r2SCAN+rVV10 with HSE06 band edges gives a carbon-on-phosphorus substitution (C_{P}) in Sr2ZnP2 [Ibam] a zero phonon line (hole capture at charge -1) of 0.80 eV, a relaxation energy (hole capture at charge -1) of 0.34 eV, a mean phonon energy (hole capture at charge -1) of 24 meV, a lower bound on the Huang Rhys factor (hole capture at charge -1) of 13.8, a classical barrier to nonradiative capture (hole capture at charge -1) of 0.16 eV and an emission peak if radiative (hole capture at charge -1) of 0.46 eV.
HSE06 gives La2Ti2SiO9(100) surface [C2/m] (terminated by O over La, from the bulk band edges) a surface ionization energy of 7.22 eV.
r2SCAN+rVV10 with HSE06 band edges predicts that a vacant cadmium site (Vac_{Cd}) in MgCd7Te8 [F-43m] (site 4b at 0.5 0.5 0.5, in the growth that favours it most) (remark: further charges may be stable) has a formation energy with Fermi level at valence band top (charge -2) of 2.96 eV.
r2SCAN gives a neutral vacant cadmium site (Vac_{Cd}) (site 2 of 4) in MgCd4SeTe4 [Cm] (30-atom cell, from the pure elements) (remark: doubtful) a formation energy of 3.26 eV.
r2SCAN + spin-orbit coupling predicts that electrons in Ag2HgSnTeSe3 [Cm] (remark: The undoped crystal's own electrons and holes change the coefficient by 10 μV/K or more up to 10¹⁸ per cm³ at 300 K, up to 10¹⁹ at 600 K and up to 10¹⁹ at 900 K, and the second set's often at heavier doping and lower temperature too. Those values hang on the gap, and on giving electrons and holes the same relaxation time. r2SCAN can close a real gap. HSE06 gives these bands a gap of 0.23 eV) has a highest power factor over relaxation time (300 K) of 2.8 ×10¹⁰ W/(m K² s), a highest power factor over relaxation time (600 K) of 11 ×10¹⁰ W/(m K² s) and a highest power factor over relaxation time (900 K) of 22 ×10¹⁰ W/(m K² s).
PBEsol gives Ag3NbS2Te2 [C2] a formation energy of -0.21 eV per atom.
MACE-MPA-0 (machine-learned potential) predicts that Al4BP5 [I-4m2] has a volume of 18.9 Å³ per atom.
r2SCAN gives Dy2O2Te [I4/mmm] (remark: 4f levels left out) an energy above hull of 8 meV/atom, a density of 8.46 g/cm³ and a formation energy with spin-orbit coupling of -3.283 eV/atom.
r2SCAN+rVV10 gives InSnPo [R-3m] a volume of 37.2 Å³ per atom.
r2SCAN predicts that ScNb5C6 [C2/m] has an elastic constant (C11) of 561 GPa, an elastic constant (C12) of 141 GPa, an elastic constant (C13) of 164 GPa, an elastic constant (C22) of 564 GPa, an elastic constant (C23) of 165 GPa and an elastic constant (C33) of 537 GPa.
HSE06 gives the (110) surface of Ni3V2O8 [Cmce] (ending in O over half a plane of O and NiVO, from the bulk band edges) a surface ionization energy of 8.53 eV.
r2SCAN+U predicts that NiCr3(PO4)4 [Pm] has an energy above hull of 46 meV/atom and a density of 3.82 g/cm³.
r2SCAN+rVV10 gives C9H9NO5S [P-1] a distance to the next valence band of 0.05 eV.
r2SCAN+rVV10 gives CaHfBi2 [R-3m] an interband ε2 (3 eV) of 12 and an interband ε2 (5 eV) of 8.5.
Boltzmann equation in r2SCAN gives TiSi2O6 [C2] (temperature: 300) a mean lattice thermal conductivity at 300 K by the Boltzmann equation in r2SCAN of 2.94 W/(m K), a lattice thermal conductivity in r2SCAN at 300 K in the worst direction of 2.62 W/(m K), a ratio of the best direction's lattice thermal conductivity to the worst's at 300 K by the Boltzmann equation in r2SCAN of 1.34, a mean width of the phonons, as a share of their frequency, at 300 K by the Boltzmann equation in r2SCAN of 3.40 % and a share of the lattice thermal conductivity that is tunnelling between modes at 300 K by the Boltzmann equation in r2SCAN of 13.40 %.
HSE06 predicts that Pd5SbP [P4/mmm] has a computed band gap of 0.00 eV.
HSE06 predicts that Al2TeS2 [I41md] has a computed least direct gap of 3.63 eV, a computed band gap with spin-orbit coupling of 3.44 eV and a computed least direct gap with spin-orbit coupling of 3.47 eV.
r2SCAN+rVV10 gives Rh2Te2IBr [Cm] (at 600 K) a lattice thermal conductivity within one 100 nm grain (a) of 0.98 W/(m K), a lattice thermal conductivity within one 100 nm grain (b) of 4.2 W/(m K) and a lattice thermal conductivity within one 100 nm grain (c) of 2.9 W/(m K).
r2SCAN predicts that the hydrogen–aluminum complex (H_{i}–Al_{Zn}) in ZnSe has a metastable transition level above valence band (+2/+1) of 1.20 eV and a metastable transition level above valence band (+1/0) of -0.06 eV.
r2SCAN gives YCoSi2 [P63/mmc] a volume of 15.9 Å³ per atom.
r2SCAN gives Ba3ZnSn3 [C2/m] an elastic constant (C46) of -2.3 GPa.
r2SCAN+DMFT at 600 K, paramagnetic predicts that Al3MoO6 [R3] (double counting: following, bands: r2scan, kelvin: 600) has a paramagnet's largest lasting local moment along one axis by DMFT of 2.82 μB and a largest instantaneous local moment along one axis by DMFT of 2.97 μB.
r2SCAN gives CuGeF6 [P21/c] an elastic constant (C11) of 80.8 GPa, an elastic constant (C12) of 19.9 GPa, an elastic constant (C13) of 36.2 GPa, an elastic constant (C22) of 83.5 GPa, an elastic constant (C23) of 34.5 GPa and an elastic constant (C33) of 129 GPa.
r2SCAN gives La2InN3 [C2/c] a shear modulus of 47.6 GPa, a Young's modulus of 122 GPa, a Poisson ratio of 0.29, a density of 6.92 g/cm³, a hydrostatic bulk modulus of 91.6 GPa and a universal anisotropy index of 0.82.
r2SCAN+rVV10 gives TaSe3 [Pmmn] a permittivity at 633 nm (ε1) of 8.8 and a permittivity at 633 nm (ε2) of 9.3.
r2SCAN+U gives Sr2Cu3O5 [Immm] a volume of 12.4 Å³ per atom.
r2SCAN+U predicts that Fe2Sn(PO4)3 [R-3c] (remark: Force constants that were fitted to randomly displaced supercells do give a clearly imaginary mode, which these waves may have missed) has a rms displacement at 298 K (Fe, c) of 0.069 Å, a rms displacement at 298 K (Fe, perpendicular to c) of 0.078 Å, a rms displacement at 298 K (Sn, c) of 0.075 Å, a rms displacement at 298 K (Sn, perpendicular to c) of 0.091 Å, a rms displacement at 298 K (P, c) of 0.083 Å and a rms displacement at 298 K (P, perpendicular to c) of 0.064 Å.
r2SCAN predicts that Zr6FeAu2 [P-62m] has a hydrostatic bulk modulus of 110 GPa.
r2SCAN+rVV10 predicts that Hg5Te4S [R3m] (remark: metallic, and in good metals electrons carry most of the heat) has a bulk over shear modulus of 3.74, a longitudinal sound speed of 2.79 km/s, a transverse sound speed of 1.24 km/s, a mean sound speed of 1.40 km/s, a Debye temperature of 130 K and a minimum lattice thermal conductivity of 0.29 W/(m K).
r2SCAN+rVV10 gives In2BiSb [I-42d] a highest mode slope of 6.5 cm-1/GPa, a highest mode Gruneisen parameter of 1.57, a least Gruneisen parameter of modes from 50 cm-1 of 1.2 and a bulk modulus of 42 GPa.
r2SCAN predicts that CaF2 [Fm-3m] (+1.12% shear strain between [110] and [001]) (remark: without LO-TO splitting) has a highest zone-center phonon frequency of 329 cm⁻¹. When unstrained CaF2 (fluorite, Fm-3m) is measured, the highest zone-centre phonon is 323 cm⁻¹ (single crystal, 300 K, Raman spectroscopy).
r2SCAN + spin-orbit coupling predicts that BaBiO(BO3) [Pnma] has a valence spin splitting of 0.00 meV, a valence spin splitting coefficient α of 0.00 eV Å, a conduction spin splitting of 0.00 meV and a conduction spin splitting coefficient α of 0.00 eV Å.